Calculated properties

titanium(IV) oxide-II (space group Pbcn, #60), Sb_Ti, 1 in 16; hybrid DFT (HSE06); calculated largest energy gap near the Fermi level: 3.853 eV; calculated energy separation between the highest filled and lowest empty states: 0.000 eV; vs observed: TiO2 (Pbcn): band gap = 3.18 eV (powder, nanostructure, valence-loss EELS and UV-VIS diffuse reflectance)
Y2O3 (yttrium sesquioxide) (space group I-42d, #122); DD-r2SCANH with spin-orbit coupling; calculated band gap: 5.60 eV; vs observed: Y2O3 (Ia-3): band gap = 5.5 eV
Bi2SeS2 (space group R-3m); r2SCAN+rVV10; total magnetic moment per atom: 0.00 Bohr magnetons per atom
In6N5As (space group P31m), -2.4% uniaxial strain along [11-20]; DFT (PBEsol); cell volume per atom: 17.0 Å³ per atom
WMoTe4 (space group Cmm2); r2SCAN+rVV10; mean Bader charge on tungsten atoms: 0.73 e; mean Bader charge on molybdenum atoms: 0.68 e; mean Bader charge on tellurium atoms: -0.35 e
Mg4Cl3FAt4 (space group I-42m, #121); rVV10; cell volume per atom: 28.0 Å³ per atom
V2Mo2Al3 (space group R-3m, #166); DFT (r2SCAN); resistivity × MFP, worst axis: 22.4 ×10⁻¹⁶ Ω m²
Tl3NdSm2S6 (space group C2/m, #12); hybrid DFT (HSE06) (remark: 4f levels left out); calculated min. direct gap: 2.70 eV; calculated band gap including spin-orbit coupling: 2.17 eV; calculated lowest direct bandgap including spin-orbit interaction: 2.53 eV
TiTa2Si6 (space group C222, #21); PET-MAD-S 1.6 (machine-learned potential); cell volume per atom: 14.1 Å³ per atom
hexagonal trisodium antimonide (space group P63/mmc, #194), on the r2SCAN+rVV10 structure; PBEsol-1/2; calculated band gap: 1.81 eV; vs observed: band gap = 1.1 eV (α)
RaSrNBr(01-18) surface (space group R-3m, #166); r2SCAN+rVV10; surface formation energy: 0.44 J m-2
Hf2S3 (space group R-3, #148); DFT (r2SCAN); free-carrier plasma energy without interband screening: 3.21 eV; lowest principal unscreened plasma frequency: 1.62 eV; ħω of the lowest plasmon: 20.38 eV; quasi-static Q_LSPR (−ε1/ε2) at 633 nm: 0.36; opaque-surface solar absorptance α_sol: 57 %; light transmittance τv of a 10 nm layer: 70 %
Na2ScTiS4 (space group P2/m, #10); DFT (r2SCAN); 3d orbital population per Sc atom (occupied states): 1.6; 3d orbital population per Ti atom (occupied states): 2.6; occupied Ti 3d band center relative to the valence band maximum: -2.75 eV; 3p orbital population per S atom (occupied states): 5.0; occupied S 3p band center relative to the valence band maximum: -3.58 eV
(XeF2)(IF5) (space group I4/m, #87); r2SCAN+rVV10; CBM effective mass: 4.00 m0
Co2PdSe6 (space group C2/m, #12); r2SCAN+rVV10; Fermi-level DOS projected onto Co 3d orbitals (per eV per Co atom): 0.46; Fermi-level DOS projected onto Pd 4d orbitals (per eV per Pd atom): 0.13; Fermi-level DOS projected onto Se 4p orbitals (per eV per Se atom): 0.30
C21H18O7 (space group P1); hybrid DFT (HSE06); calculated band gap: 2.50 eV
Zr8Sn3Ge (space group I4mm, #107); DFT (LDA) (remark: doubtful: it includes the strain energy of another functional's geometry); ΔEf: -0.55 eV per atom
Na3NbSe4(001) surface (space group I-43m, #217), 14.7 Å film; DFT (PBEsol); surface formation energy: 0.23 J m-2
Ac5GeTe4 (space group I4/m); r2SCAN+rVV10; cell volume per atom: 36.8 Å³ per atom
amorphous Hf0.64Si0.22Al0.14O1.93; r2SCAN with HSE06's shift (remark: a learned potential made the glass); calculated optical band gap Eg from the Tauc plot: 5.772 eV; n(633 nm): 1.937
V4MoMn (space group P4/mmm, #123); DFT (r2SCAN); density of states at the Fermi level: 0.91 per eV per atom
Mn2SSe2, atomically thin sheet, two layers, parallel, Se over S; PBEsol+DMFT; largest long-lived d-shell local moment in the paramagnetic state: 3.826 Bohr magnetons; largest instantaneous d-shell magnetic moment: 3.965 Bohr magnetons
CsCo(SO4)2 (space group P-1, #2); r2SCAN+U; bulk modulus K: 30 GPa
Sn4GeSe5 (space group I4, #79); r2SCAN + SOC; r2SCAN gap with SOC: 0.28 eV